We ran PBE on ordered Ga$_{0.5}$Al$_{0.5}$P in P-4m2 (biaxially strained by +1% in the (001) plane) and found that its cell parameter a is 3.934 Å, its lattice parameter c is 5.450 Å, its density is 3.123 g/cm3, its avg. NN distance r$_{NN}$ is 2.391 Å, its distance from phosphorus to the closest atom in its first coordination shell is 2.388 Å and its longest P–X distance (X = first-shell neighbor) is 2.398 Å. When HfN (hafnium(III) nitride) in F-43m is calculated with PBEsol, the cell parameter a is 4.867 Å, the density is 11.09 g/cm3 and the avg. NN distance r$_{NN}$ is 2.108 Å. Experimentally, HfN (Fm-3m) has a density of 14 g/cm³. When C$_{N}$ in body-centered tetragonal lithium boronitride (substituted fraction x = 1/8) is calculated with PBEsol, the cell parameter a is 6.554 Å, the lattice parameter c is 10.54 Å, the ⟨d$_{NN}$⟩ at the dopant site is 1.449 Å and the relative change in volume per atom is 2.938 %. We ran PBEsol on ZnTe in F-43m and found that its cell parameter a is 6.069 Å, its density is 5.735 g/cm3 and its avg. NN distance r$_{NN}$ is 2.628 Å. As measured, it has a = 6.104 Å (300 K) and a density of 5.65 g/cm³. We ran PBE on Sn$_{Bi}$ in RuBiO$_3$ in R3c (substituted fraction x = 1/6) and found that its cell parameter a is 5.783 Å, its lattice parameter c is 12.63 Å, its average distance from the dopant site to its 6 nearest neighbors is 2.325 Å and its relative change in volume per atom is -1.205 %. When γ′-Co$_3$Ta is calculated with PBEsol, the cell parameter a is 3.589 Å, the density is 12.85 g/cm3 and the avg. NN distance r$_{NN}$ is 2.538 Å. In experiments on Co3Ta (Pm-3m), a = 3.647 Å (α, Cu3Au type, metastable phase, X-ray diffraction) and the density is 12.25 g/cm³ (α, Cu3Au type, X-ray density, metastable phase, X-ray diffraction). We ran PBEsol on iron pyrite (FeS$_2$) (at 10 GPa) and found that its cell parameter a is 5.242 Å, its density is 5.531 g/cm3, its avg. NN distance r$_{NN}$ is 2.159 Å, its distance from iron to the closest atom in its first coordination shell is 2.185 Å, its longest Fe–X distance (X = first-shell neighbor) is 2.185 Å and its volumetric strain is -4.757 %. As measured, FeS2 (cubic, Pa-3) at ambient pressure has a density of 5.02 g/cm³ (298 K). As measured, FeS2 (pyrite, Pa-3) at ambient pressure has a = 5.41 Å. When ordered Cd$_{0.5}$Zn$_{0.5}$S in P-4m2 (biaxially strained by +1.2% in the (001) plane) is calculated with PBEsol, the cell parameter a is 3.975 Å, the lattice parameter c is 5.563 Å, the density is 4.571 g/cm3, the avg. NN distance r$_{NN}$ is 2.387 Å, the distance from cadmium to the closest atom in its first coordination shell is 2.512 Å and the longest Cd–X distance (X = first-shell neighbor) is 2.512 Å. We ran PBE on Pb substituting for Zr (site 1 of 2) in Zr3TiN4 in P4/mmm (under +0.75% of biaxial strain in the (001) plane, 1 in 12) and found that its cell parameter a is 3.228 Å, its lattice parameter c is 9.128 Å, its average distance from the dopant site to its 6 nearest neighbors is 2.446 Å and its relative change in volume per atom is 1.273 %. When Th$_6$Y$_2$P$_{15}$Cl in Cm is calculated with r2SCAN, the cell parameter a is 14.37 Å, the b is 7.687 Å and the lattice parameter c is 11.77 Å. When Li$_2$CN$_2$ (dilithium cyanamide) in I4/mmm (uniaxial strain ε = -1% along [001]) is calculated with PBEsol, the cell parameter a is 3.675 Å, the lattice parameter c is 8.607 Å, the density is 1.540 g/cm3, the avg. NN distance r$_{NN}$ is 1.562 Å, the distance from lithium to the closest atom in its first coordination shell is 2.054 Å and the longest Li–X distance (X = first-shell neighbor) is 2.054 Å. As measured, unstrained Li2CN2 (tetragonal, I4/mmm) has a = 3.69, c = 8.67 Å and a density of 1.51 g/cm³. We ran PBEsol on PdLi$_2$O$_2$ in Immm and found that its cell parameter a is 2.998 Å, its b is 3.764 Å, its lattice parameter c is 9.103 Å, its density is 4.924 g/cm3, its avg. NN distance r$_{NN}$ is 1.949 Å and its distance from oxygen to the closest atom in its first coordination shell is 1.928 Å. As measured, it has a = 2.975, b = 3.74, c = 9.354 Å (diffraction, on the paper's own axes) and a density of 4.85 g/cm³ (Li2CuO2 type, single crystal, X-ray density, single-crystal X-ray diffraction).